Formula & Symmetry & System & Method & Remark & Result & expt. \\
\hline
hexagonal ruthenium aluminide & P6̄m2 & - & DFT-PBEsol & without LO-TO splitting & top zone-centre optical mode 393 cm⁻¹ & - \\
trigonal lithium hexafluorozirconate & P3̄1m & gap: HSE06, wavelength: 410, thickness: 500 & r²SCAN with independent particles and HSE06's gap & - & ε∞ (IPA) 2.25 & - \\
monoclinic Na₂Ca₃Sb₄ & P2₁/c & - & DFT-PBEsol & - & volumetric mass density 4.23 g/cc & - \\
rhombohedral AlAsF₆ & R3̄ & gap: G0W0 & the Bethe-Salpeter equation (on r²SCAN's bands, from G0W0's gap) & - & calculated first bright exciton energy (based on the G0W0 gap) 6.81 eV & - \\
cubic K₂TaNbO₆ & Fm3̄m & - & DFT-PBEsol & - & ⟨ε∞⟩ 6.003; n_avg (long-wavelength limit, mean over directions) 2.450; optical anisotropy Δn (ne − no) 0.000 & KTa0.5Nb0.5O3 (alloy): refractive index 2.275 (film, at 488 nm) \\
monoclinic CsLi₂CuF₅ & C2/c & - & DFT (r2SCAN) & - & V/N 17 A^3/atom & - \\
ScTi3Be2Si4 & Cm & - & DFT-PBEsol & - & ΔEf -0.7 eV/atom & - \\
tetragonal Ca₇Zn₂N₁₀ & I4/mmm & - & DFT (r2SCAN) & - & volumetric mass density 3.29 g/cc; energy of cohesion 4.16 eV/atom; DOS at EF 0.16 per eV per atom & - \\
hexagonal RbHgAs & P6₃/mmc & - & DFT (r2SCAN) & - & ΔEf -0.5 eV/atom & - \\
rhombohedral ScSiSe₃ & R3̄ & - & r²SCAN+rVV10 & - & ΔEf -1.2 eV/atom & - \\
MnO & F-43m & double counting: following, kelvin: 600 & PBEsol+DMFT at 600 K, paramagnetic & - & energy gap from paramagnetic DMFT 2.2 eV; largest long-lived local moment of the paramagnet along a single axis from dynamical mean-field theory 4.8 Bohr magnetons; maximum instantaneous local moment along a single axis (DMFT) 4.82 Bohr magnetons & MnO (manganosite, Fm-3m): band gap 3.6 eV \\
LaRhO3 & Pnma & - & hybrid DFT (HSE06) & - & calculated smallest valence-to-conduction band separation at the same k-point 2.14 eV & band gap 1.35 eV \\
cubic LiBeSb & F4̄3m & - & a calculation of masses (PBEsol's bands fitted to HSE06's, with spin-orbit coupling) & - & assured conduction-band density of states effective mass at the HSE06 level 1.74 m0 & - \\
monoclinic CoOsO₂Cl₄ & C2/m & - & DFT (r2SCAN) & - & volumetric mass density 3.51 g/cc; formation energy with respect to competing phases 131 meV/atom; energy of cohesion 3.75 eV/atom & - \\
hcp scandium & - & - & PET-OMat-S (machine-learned potential) & - & V/N 25 A^3/atom & volume 24.97 Å³/atom (diffraction) \\
monoclinic PbGaO(BO₃) & P2₁/m & - & DFT (r2SCAN) & - & volumetric mass density 6.85 g/cc; formation energy with respect to competing phases 119 meV/atom; energy of cohesion 5.29 eV/atom & - \\
hexagonal MgZnO₂ & P6̄m2 & +1% strain applied along the [11̄00] axis & HSE06@PBE & - & calculated band gap 3.0 eV & Mg0.5Zn0.5O (alloy): band gap 4.5 eV (film) \\
perovskite calcium manganite & Pnma & - & DFT (LDA) & not the ground state & largest single-site spin moment (m_max) 2.539 Bohr magnetons & ordered moment 2.75 μB (orthorhombic perovskite, for Mn) \\
zinc-blende cadmium sulfide & F4̄3m & external pressure of 8 GPa & PET-MAD-S 1.6+D3(BJ) (machine-learned potential) & - & V/N 23 A^3/atom & CdS (F-43m) at ambient pressure: volume 24.81 Å³/atom (diffraction) \\
hcp Cd & P63/mmc & - & DFT (r2SCAN) & - & electronic DOS in a window of about ±0.2 eV centered on the Fermi energy 0.200 states/eV per atom; mean magnitude of the group velocity on the Fermi surface 15.14 10⁵ m/s & - \\
Pt₃Se₄Te₂ & - & two-dimensional crystal, two monolayers stacked with a 180° twist, selenium above tellurium & DFT (r2SCAN) & doubtful & electronic DOS in a window of about ±0.2 eV centered on the Fermi energy 0.236 states/eV per atom & - \\
CoSn(BO3)2 & R-3 & - & r²SCAN+U & - & volumetric mass density 5.08 g/cc; formation energy with respect to competing phases -8 meV/atom & - \\
orthorhombic Ba₃Al₂Si₂ & Immm & - & DFT-PBEsol & - & V/N 30 A^3/atom & volume 29.86 Å³/atom (diffraction) \\
CaFeO2 & I41/amd & transition: Curie & r²SCAN+U fit to orders & - & Curie-Weiss temperature from energy mapping 6 K & - \\
orthorhombic GeAsSe & Pnna & two-dimensional crystal, 1L nanosheet & PBE+D3(BJ) & - & cleaving energy 0.4 J/m2 & - \\
quadruple perovskite NaMn₇O₁₂ & Im3̄ & - & r²SCAN+U & - & volumetric mass density 5.07 g/cc; formation energy with respect to competing phases 8 meV/atom; DOS at EF 0.19 per eV per atom & - \\
orthorhombic LiMgCdIn & Pmn2₁ & - & DFT (r2SCAN) & - & ΔEf -0.2 eV/atom & - \\
K5Fe3Cl12 & Fmm2 & - & r²SCAN+U+rVV10 & - & site magnetic moment (max.) 3.99 Bohr magnetons; saturation magnetization 0.00 T; energy change from FM to the most stable non-FM ordering -90 meV per magnetic atom & - \\
orthorhombic ScWO₄ & Pnc2 & - & r²SCAN+U & - & V/N 11 A^3/atom & - \\
rhombohedral sodium tantalate & R3̄ & - & an optimally tuned hybrid (PBE-based, with a spin-orbit correction) & - & calculated Eg,dir − Eg,fund (OT hybrid functional) 0.05 eV & - \\
BeB2O4 & I-42d & - & hybrid DFT (HSE06) & - & calculated band gap 9.6 eV & - \\
cubic potassium tantalate & - & -3.6% (001) biaxial strain & DFT-PBEsol & - & V/N 12 A^3/atom & unstrained KTaO3 (Pm-3m): volume 12.69 Å³/atom (298 K, diffraction) \\